{"compound": "Ag2 Hg1 S1 Sn1 Te3", "space_group": "Cm", "method": "r2SCAN+rVV10", "formation energy [eV per atom]": -0.17}
{"compound": "O5 Ru1 Sr2", "space_group": "Pnma", "method": "r2SCAN meta-GGA", "formation energy [eV per atom]": -2.16}
{"compound": "Fe3 La2 O9 Sr1", "space_group": "P21/c", "method": "r2SCAN+U", "formation energy [eV per atom]": -2.64}
{"compound": "Ba2 Cd1 O6 Sb1", "space_group": "Fm-3m", "method": "HSE06 hybrid DFT", "remark": "doubtful: it includes the strain energy of another functional's geometry", "formation energy [eV per atom]": -1.83}
{"compound": "Al1 Ga1 N5 Sc3", "space_group": "Imm2", "method": "r2SCAN+D3(BJ)-ATM", "formation energy [eV per atom]": -1.59}
{"compound": "In1 Pt2 Zr1", "space_group": "Fm-3m", "method": "SCAN", "remark": "doubtful: it includes the strain energy of another functional's geometry", "formation energy [eV per atom]": -1.01}
{"compound": "Mo1 S4 Sn1", "space_group": "P2/m", "method": "SCAN", "remark": "doubtful: it includes the strain energy of another functional's geometry", "formation energy [eV per atom]": -0.46}
{"compound": "C3H8CuN2O4", "space_group": "P21/c", "method": "r2SCAN+rVV10", "formation energy [eV per atom]": -0.35}
{"compound": "Gd1 Ir2", "space_group": "Fd-3m", "method": "BEEF-vdW", "formation energy [eV per atom]": -0.78, "measured": "formation enthalpy = -210 kJ/mol (powder, direct synthesis calorimetry)"}
{"compound": "C2H10Co2F4N2O6P2", "space_group": "C2/c", "method": "r2SCAN+rVV10", "formation energy [eV per atom]": -1.34}
{"compound": "Ag1 Au3 Sb1", "space_group": "C2/c", "method": "r2SCAN meta-GGA", "formation energy [eV per atom]": 0.05}
{"compound": "Ca4 Cu1 Pt3", "space_group": "Pmm2", "method": "r2SCAN meta-GGA", "formation energy [eV per atom]": -0.79}
{"compound": "BaCa2MgSi2O8", "space_group": "P-3", "method": "r2SCAN meta-GGA", "formation energy [eV per atom]": -3.27}
{"compound": "Er2 Re3 Si5", "space_group": "P4/mnc", "method": "r2SCAN meta-GGA", "formation energy [eV per atom]": -0.63}
{"compound": "Ga1 Mn1 Ni2", "space_group": "Fm-3m", "method": "DFT (PBEsol)", "formation energy [eV per atom]": -0.26, "measured": "formation enthalpy = -119.2 kJ/mol (298 K, direct reaction calorimetry)"}
{"compound": "Ag1 Ca1 Se3 Y1", "space_group": "P21/m", "method": "r2SCAN meta-GGA", "formation energy [eV per atom]": -1.69}
{"compound": "Na1 Pb2 Pt1", "space_group": "Cmcm", "method": "r2SCAN meta-GGA", "formation energy [eV per atom]": -0.35}
{"compound": "Ag1 Ga2 La1 Rh1", "space_group": "P4/nmm", "method": "r2SCAN meta-GGA", "formation energy [eV per atom]": -0.65}
{"compound": "Br2 Pd1 S6", "space_group": "P-1", "method": "r2SCAN+rVV10", "formation energy [eV per atom]": -0.14}
{"compound": "Ge1 Pd5 Y1", "space_group": "P4/mmm", "method": "r2SCAN meta-GGA", "formation energy [eV per atom]": -0.75}
{"compound": "PrDyO2(OH)2", "space_group": "Pm", "method": "r2SCAN meta-GGA", "formation energy [eV per atom]": -2.79}
{"compound": "Cs1 H1 Mo1 O9 Sb2", "space_group": "P21/c", "method": "DFT (PBEsol)", "formation energy [eV per atom]": -1.57}
{"compound": "ZrIrAs", "space_group": "Pnma", "method": "r2SCAN+rVV10", "formation energy [eV per atom]": -1.00}
{"compound": "C18H22CuN4O8", "space_group": "P-1", "method": "r2SCAN+rVV10", "formation energy [eV per atom]": -0.39}